chalcopyrite CuGaSe2 (I-42d): calculated and measured properties

Formation energy
- calculated, PBE: -0.481 eV/atom
- calculated, PBE0: -0.646 eV/atom
- calculated, r²SCAN: -0.575 eV/atom
- calculated, r2SCAN+rVV10: -0.561 eV/atom
- calculated, HSEsol: -0.636 eV/atom
- calculated, vdW-DF3-opt2: -0.452 eV/atom
- calculated, HSE06: -0.636 eV/atom
- calculated, PBEsol: -0.46 eV/atom
- calculated, SCAN: -0.512 eV/atom
- calculated, LDA: -0.459 eV/atom
- calculated, r2SCAN+D3(BJ)-ATM: -0.565 eV/atom
- calculated, rev-vdW-DF2: -0.456 eV/atom
- calculated, r2SCANh: -0.632 eV/atom
- calculated, MACE-MPA-0 (machine-learned potential): -0.495 eV/atom
- experiment: -316.6 kJ/mol, or -0.8203 eV/atom (formation enthalpy)

Thermal expansion at 300 K
- calculated, r²SCAN: 8.975 10⁻⁶/K
- calculated, PET-OMAD-S (machine-learned potential): 8.129 10⁻⁶/K
- calculated, PBEsol: 7.777 10⁻⁶/K
- experiment: 5.2 10⁻⁶/K (chalcopyrite, along c, 300 to 670 K)
- experiment: 13 10⁻⁶/K (chalcopyrite, along a)

Lattice constant a
- calculated, PBEsol: 5.575 Å
- calculated, r2SCANh: 5.608 Å
- calculated, PBE0: 5.644 Å
- calculated, r²SCAN: 5.61 Å
- calculated, B3LYP: 5.746 Å
- calculated, r2SCAN0: 5.613 Å
- calculated, AM05: 5.585 Å
- calculated, MS2: 5.592 Å
- calculated, HSE06: 5.649 Å
- calculated, PBE+D3: 5.595 Å
- calculated, PBE: 5.678 Å
- calculated, optB88-vdW: 5.677 Å
- calculated, LDA: 5.524 Å
- calculated, r2SCAN+rVV10: 5.583 Å
- experiment: 5.61 Å (298 K)
- experiment: 5.618 Å

Electronic dielectric constant
- calculated, r²SCAN: 9.5
- calculated, r2SCAN with independent particles and HSE06's gap, on the r2SCAN structure: 8.16
- calculated, HSE06: 7.61
- calculated, HSE06, on the structure from r2SCAN+rVV10: 7.74
- calculated, an independent-particle absorption spectrum (r2SCAN, shifted to HSE06's gap), by independent particles: 8.16
- calculated, r2SCAN shifted to the HSE06 gap: 8.16
- experiment: 7.3 (chalcopyrite, from refractive index squared)

Bulk modulus
- calculated, PBEsol: 70.68 GPa
- calculated, rev-vdW-DF2: 63.3 GPa
- calculated, LDA: 77.9 GPa
- calculated, optB88-vdW: 61.1 GPa
- calculated, vdW-DF3-opt2: 64.7 GPa
- calculated, r²SCAN: 70 GPa
- calculated, BEEF-vdW: 54.3 GPa
- calculated, PET-OMAD-S (machine-learned potential): 66.93 GPa
- calculated, PET-OMat, Reuss's bound at 300 K, on a structure that the potential relaxed and DFT didn't: 57 GPa
- calculated, HSEsol: 73.3 GPa
- calculated, r2SCAN+rVV10: 73 GPa
- calculated, PBE0: 66.2 GPa
- calculated, r2SCAN0: 70.8 GPa
- calculated, PBE: 60.1 GPa
- experiment: 71 GPa (chalcopyrite)

Debye temperature
- calculated, r²SCAN: 287.8 K
- calculated, r2SCAN, from the elastic constants: 284 K
- calculated, RPBE: 264 K
- calculated, OFR2: 279 K
- calculated, vdW-DF3-opt2: 266 K
- calculated, PBEsol: 280 K
- calculated, PBE+D3: 271 K
- calculated, PBE: 270 K
- calculated, PBE0: 284 K
- calculated, SCAN: 284 K
- calculated, HSE06: 282.4 K
- calculated, optB88-vdW: 263 K
- calculated, r2SCANh: 289 K
- calculated, rev-vdW-DF2: 265 K
- experiment: 280 K (chalcopyrite)
- experiment: 275 K (chalcopyrite)
- experiment: 262 K (chalcopyrite, low-temperature limit, T to 0 K)

Lattice constant c
- calculated, r2SCAN+D4: 11.04 Å
- calculated, r2SCAN+D3: 11.04 Å
- calculated, OFR2: 11.05 Å
- calculated, rev-vdW-DF2: 11.2 Å
- calculated, HSE06: 11.11 Å
- calculated, B3LYP: 11.29 Å
- calculated, PBEsol: 11.08 Å
- calculated, optB88-vdW: 11.26 Å
- calculated, r²SCAN: 11.1 Å
- calculated, HSEsol: 11 Å
- calculated, LDA: 10.98 Å
- calculated, revTPSS: 11.12 Å
- calculated, PBE0: 11.1 Å
- calculated, PBE: 11.27 Å
- experiment: 11.01 Å (chalcopyrite, 298 K)
- experiment: 10.99 Å (chalcopyrite)

Static dielectric constant
- calculated, HSE06: 9.95
- experiment: 11 (chalcopyrite, 300 K, directional average (2 perpendicular + parallel)/3, IR reflectivity)